Computed values

Crystal  Method  Surface DD-RSH-CAM ionization potential [eV]  Depth of the DD-RSH-CAM conduction band minimum below the vacuum level [eV]  experiment
B1 calcium selenide(100) surface  DD-RSH-CAM, as a correction to r2SCAN+rVV10  5.51  2.05  CaSe (Fm-3m): surface electron affinity = 2.32 eV (temperature dependence of conductivity and thermionic emission)